Computed values

DFT-r2SCAN gives Ti2Mn3Si in P63/mmc a cohesive energy per atom of 4.33 eV/atom, an electronic density of states at the Fermi level N(EF) of 0.60 per eV per atom, a band value of the electronic specific heat coefficient of 8.40 mJ/(mol K²) and a ρ of 5.92 g/cc.
DFT-r2SCAN predicts that GaBa4Sb in Pnma has a cohesive energy per atom of 2.99 eV/atom, an electronic density of states at the Fermi level N(EF) of 0.10 per eV per atom, a band value of the electronic specific heat coefficient of 1.44 mJ/(mol K²), a ρ of 4.83 g/cc and a ΔEf with SOC of -0.730 eV/atom.
DFT-r2SCAN gives V2TiSb in P4_2/mmc an energy above the convex hull of 39 meV/atom, a cohesive energy per atom of 4.45 eV/atom, an electronic density of states at the Fermi level N(EF) of 0.70 per eV per atom, a band value of the electronic specific heat coefficient of 6.64 mJ/(mol K²), a ρ of 6.99 g/cc and a ΔEf with SOC of -0.305 eV/atom.
DFT-r2SCAN predicts that Nb2ScC2 in C2/c has an energy above the convex hull of 57 meV/atom, a cohesive energy per atom of 7.07 eV/atom, an electronic density of states at the Fermi level N(EF) of 0.37 per eV per atom, a band value of the electronic specific heat coefficient of 4.30 mJ/(mol K²) and a ρ of 6.13 g/cc.
DFT-r2SCAN gives a-Co-Ta-Zr (20 at.% Ta and 9 at.% Zr, balance Co) (remark: a learned potential made the glass) a vibrational entropy (300 K) of 3.99 k_B per atom and a ZPE of 31.9 meV/atom.
r2SCAN+DMFT at 600 K with a fixed double counting predicts that NiCoV6 in Pm-3 (double counting: fixed, bands: r2scan, kelvin: 600) has a DMFT magnetic-ion character of the band-edge states (lesser of the two edge values, 0 if there is no gap or a broad band defines it) of 0.00 % and an electronic heat capacity coefficient by DMFT of 20.0 mJ/(mol K²).
PET-MAD, harmonic, on a structure that the potential relaxed and DFT didn't gives InMgN in P4/nmm an upper-to-lower edge frequency ratio of the lowest phonon band gap (machine-learning potential, 1 if no gap) of 1.03, a zero-point vibrational energy (ZPVE) from a machine-learning interatomic potential of 56.3 meV/atom and a S_vib (298 K, MLIP) of 76.5 J/(mol K).
DFT-r2SCAN predicts that ScLa3 in Pm-3m has an energy above the convex hull of 48 meV/atom, a cohesive energy per atom of 3.91 eV/atom, an electronic density of states at the Fermi level N(EF) of 1.16 per eV per atom, a band value of the electronic specific heat coefficient of 10.92 mJ/(mol K²) and a ρ of 5.67 g/cc.
DFT-r2SCAN predicts that Ga3Au2RhMg3 in P-62m has an energy above the convex hull of 8 meV/atom, a cohesive energy per atom of 3.41 eV/atom, an electronic density of states at the Fermi level N(EF) of 0.33 per eV per atom, a band value of the electronic specific heat coefficient of 6.93 mJ/(mol K²), a ρ of 8.52 g/cc and a ΔEf with SOC of -0.541 eV/atom.
r2SCAN+rVV10 gives Ca3Se2S in Immm a S_vib at 50 K of 14.4 J/(mol K), a S_vib at 100 K of 58.8 J/(mol K), a S_vib at 200 K of 138.0 J/(mol K), a S_vib at 298 K of 192.6 J/(mol K), a S_vib at 600 K of 294.0 J/(mol K) and a S_vib at 1000 K of 369.6 J/(mol K).
PBEsol+DMFT gives the (110) surface of TaFeRhZn in F-43m (4.2 Å film) an electronic specific-heat coefficient γ of 28.148 mJ/(mol K²).
DFT-r2SCAN predicts that InPd9V2 in P4/mmm has an energy above the convex hull of 2 meV/atom, a cohesive energy per atom of 4.41 eV/atom, an electronic density of states at the Fermi level N(EF) of 0.53 per eV per atom, a band value of the electronic specific heat coefficient of 14.9 mJ/(mol K²) and a ρ of 10.82 g/cc.
r2SCAN+U gives MoIn2SbO8 in Cmmm a S_vib at 50 K of 12 J/(mol K), a S_vib at 100 K of 50 J/(mol K), a S_vib at 200 K of 140 J/(mol K), a S_vib at 298 K of 221 J/(mol K), a S_vib at 600 K of 398 J/(mol K) and a S_vib at 1000 K of 544 J/(mol K).
DFT-r2SCAN gives Cu2CaRb3F9 in P-3m1 an energy above the convex hull of 37 meV/atom, a cohesive energy per atom of 4.13 eV/atom, an electronic density of states at the Fermi level N(EF) of 0.08 per eV per atom, a band value of the electronic specific heat coefficient of 3.0 mJ/(mol K²) and a ρ of 4.47 g/cc.
DFT-r2SCAN gives CuPd3 in Imm2 an energy above the convex hull of 33 meV/atom, a cohesive energy per atom of 4.08 eV/atom, an electronic density of states at the Fermi level N(EF) of 1.05 per eV per atom, a band value of the electronic specific heat coefficient of 9.92 mJ/(mol K²) and a ρ of 11.18 g/cc.
r2SCAN+rVV10, harmonic, at constant volume gives SnMgS2 in Pnma a harmonic vibrational heat capacity at 298 K calculated with r2SCAN of 90.8 J/(mol K).
DFT-r2SCAN gives GaInScY in F-43m an energy above the convex hull of 120 meV/atom, a cohesive energy per atom of 3.90 eV/atom, an electronic density of states at the Fermi level N(EF) of 0.48 per eV per atom, a band value of the electronic specific heat coefficient of 4.56 mJ/(mol K²) and a ρ of 5.84 g/cc.
DFT-PBEsol predicts that ordered Ta0.5Nb0.5W in Fm-3m has a lowest zone-center optical phonon frequency (negative if imaginary) of 155.7 cm^-1, a directionally averaged linear coefficient of thermal expansion (CTE) at room temperature of 5.373 10⁻⁶/K, a Grüneisen γ(300 K) of 1.718, a Cp at room temperature of 48.54 J/(mol K) and a third-law entropy at 298.15 K of 66.34 J/(mol K).
DFT-r2SCAN gives AlAgMgSc in F-43m an energy above the convex hull of 64 meV/atom, a cohesive energy per atom of 3.33 eV/atom, an electronic density of states at the Fermi level N(EF) of 0.35 per eV per atom, a band value of the electronic specific heat coefficient of 3.32 mJ/(mol K²) and a ρ of 4.48 g/cc.
PBEsol+DMFT predicts that InFeMnV in F-43m (on the lattice of VMnFeAl) has an electronic specific-heat coefficient γ of 21.964 mJ/(mol K²).
PBEsol+DMFT gives In6Co4Ca in I-42m an electronic specific-heat coefficient γ of 59.39 mJ/(mol K²).
DFT-r2SCAN gives AlCoZr4 in I422 an energy above the convex hull of 118 meV/atom, a cohesive energy per atom of 5.37 eV/atom, an electronic density of states at the Fermi level N(EF) of 0.94 per eV per atom, a band value of the electronic specific heat coefficient of 13.26 mJ/(mol K²) and a ρ of 6.32 g/cc.
PBEsol+DMFT gives TiHfN2 in R-3m (at 8 GPa) an electronic specific-heat coefficient γ of 4.132 mJ/(mol K²).
DFT-r2SCAN predicts that IrCo5 in Amm2 has a cohesive energy per atom of 5.09 eV/atom, an electronic density of states at the Fermi level N(EF) of 0.80 per eV per atom, a band value of the electronic specific heat coefficient of 11.34 mJ/(mol K²), a ρ of 11.78 g/cc and a ΔEf with SOC of 0.033 eV/atom.
PBEsol+DMFT gives CaCo2Si2 in I4/mmm (+1% uniaxial strain along [110]) an electronic specific-heat coefficient γ of 5.890 mJ/(mol K²).
DFT-r2SCAN predicts that CrCeOS2 in C2/m has an energy above the convex hull of 0.0 meV/atom, a cohesive energy per atom of 5.49 eV/atom, an electronic density of states at the Fermi level N(EF) of 0.45 per eV per atom, a band value of the electronic specific heat coefficient of 5.30 mJ/(mol K²) and a ρ of 5.32 g/cc.
DFT-r2SCAN predicts that AlZn2Pt3 in P-3m1 has an energy above the convex hull of 65 meV/atom, a cohesive energy per atom of 4.66 eV/atom, an electronic density of states at the Fermi level N(EF) of 0.39 per eV per atom, a band value of the electronic specific heat coefficient of 5.58 mJ/(mol K²), a ρ of 14.45 g/cc and a ΔEf with SOC of -0.696 eV/atom.
DFT-r2SCAN gives Mo2VTaB4 in Amm2 an energy above the convex hull of 12 meV/atom, a cohesive energy per atom of 6.79 eV/atom, an electronic density of states at the Fermi level N(EF) of 0.44 per eV per atom, a band value of the electronic specific heat coefficient of 8.32 mJ/(mol K²), a ρ of 9.48 g/cc and a ΔEf with SOC of -0.711 eV/atom.
DFT-r2SCAN gives AlZnCuNi in P4mm an energy above the convex hull of 59 meV/atom, a cohesive energy per atom of 3.74 eV/atom, an electronic density of states at the Fermi level N(EF) of 0.32 per eV per atom, a band value of the electronic specific heat coefficient of 3.04 mJ/(mol K²) and a ρ of 7.33 g/cc.
PBEsol+DMFT gives V3Cr3Sb2 in R32 (at 5 GPa) an electronic specific-heat coefficient γ of 21.016 mJ/(mol K²).
PBEsol+DMFT predicts that NiCu2Co2 in P-1 has an electronic specific-heat coefficient γ of 94.30 mJ/(mol K²).
When InCu2La (Fm-3m) is measured, the volume is 20.14 Å³/atom (diffraction). DFT-r2SCAN gives InCu2La in Fm-3m a volume V at room temperature of 20.53 A^3/atom, a mass density at room temperature of 7.70 g/cc, a bulk modulus without zero-point or thermal effects of 78 GPa, a bulk modulus at 0 K of 77 GPa, a bulk modulus at room temperature of 72 GPa and a Cp at room temperature of 104.0 J/(mol K).